Calculated properties

| Formula | Space group | Case | Theory | Remark | Result | observed |
|---|---|---|---|---|---|---|
| tetragonal AlZn2CuS4 | I-42m | N dopant on a S site | r2SCAN with HSE06 band edges | further charges may be stable | zero-phonon energy for electron capture at a centre of charge 0 2.26 eV; lattice relaxation energy for electron capture by the 0 charge state 0.25 eV; average phonon energy for electron capture in charge state 0 44 meV; lower bound on the HR factor for electron capture at charge 0 5.6; classical nonradiative multiphonon (NMP) barrier for electron capture in charge state 0 4.06 eV; peak photon energy emitted if electron capture by the 0 charge state is radiative 2.02 eV | - |
| rhombohedral Zn8AuY3 | R3m | - | r2SCAN meta-GGA | - | average atomic basin volume of yttrium from Bader analysis 16.1 Å³; average atomic basin volume of gold from Bader analysis 25.5 Å³; average atomic basin volume of zinc from Bader analysis 17.6 Å³ | - |
| monoclinic C4H8Cl2O2Sn | P21/c | - | r2SCAN+rVV10 | - | C11 17.7 GPa; C12 1.3 GPa; C13 10.1 GPa; C22 38.4 GPa; C23 9.2 GPa; C33 21.1 GPa | - |
| monoclinic ordered CaI1.5Cl0.5 | C2/m | - | r2SCAN+SOC | - | spin splitting of the valence band 0.00 meV; valence-band spin-splitting strength αv 0.00 eV Å; spin splitting of the conduction band 0.00 meV; k-linear conduction-band spin-splitting coefficient 0.00 eV Å | - |
| orthorhombic ferric titanate | Cmcm | - | r2SCAN+U | - | calculated smallest direct gap 2.59 eV | Fe2TiO5 (alloy, Cmcm): smallest direct gap = 2.16 eV (diffuse reflectance) |
| orthorhombic NiGe | Pnma | - | DFT (PBEsol) | - | volume per atom 13 Å³/atom | volume = 13.40 Å³/atom (diffraction) |
| trigonal GaSc4Ge3O4 | P3m1 | - | r2SCAN meta-GGA | - | ΔHf -2.2 eV/atom | - |
| monoclinic Tc4U2La3 | C2/m | - | r2SCAN meta-GGA | - | U 5f orbital occupancy per atom 2.9; centre of gravity of the occupied U 5f states with respect to the Fermi energy -1.38 eV; Tc 4d orbital occupancy per atom 6.1; centre of gravity of the occupied Tc 4d states with respect to the Fermi energy -2.21 eV | - |
| Sc2HfAlC | P4/mmm | - | HSE12s | - | density of states within about 0.2 eV of the Fermi energy 0.327 states/eV per atom | - |
| BiMnO4 | P2/c | - | r2SCAN+U | - | volume per atom 13 Å³/atom | - |
| orthorhombic ordered K0.5Li0.5CuCl2 | I222 | - | r2SCAN+rVV10 | - | Vzz at the Cl nucleus 9.17 ×10²¹ V/m²; chlorine electric field gradient (EFG) asymmetry parameter 0.15; Cl quadrupolar coupling constant CQ (absolute value) 18.1 MHz; highest ν_NQR(Cl) 9.09 MHz | - |
| film of cubic CsF(110) on cubic CdSe(110), lattice match 3 | - | - | r2SCAN+rVV10 with HSE06 band edges | - | valence band offset ΔEv (positive if lower in the substrate) -3.09 eV; conduction band offset ΔEc (positive if lower in the substrate) 2.87 eV | - |
| Tl3BSe3 | P21/m | - | HSE06 hybrid DFT | - | calculated band gap 1.5 eV | - |
| Ti6Co2AuC6 | Cmme | - | r2SCAN meta-GGA | - | ΔHf -0.7 eV/atom | - |
| Rb3HoTm2O6 | C2/m | - | r2SCAN meta-GGA | 4f levels left out | E above hull 1 meV atom⁻¹; mass per unit volume 7.17 g/cm³ | - |
| orthorhombic SnTi | Pnma | - | r2SCAN meta-GGA | - | calculated SOC-corrected band gap 0.00 eV | - |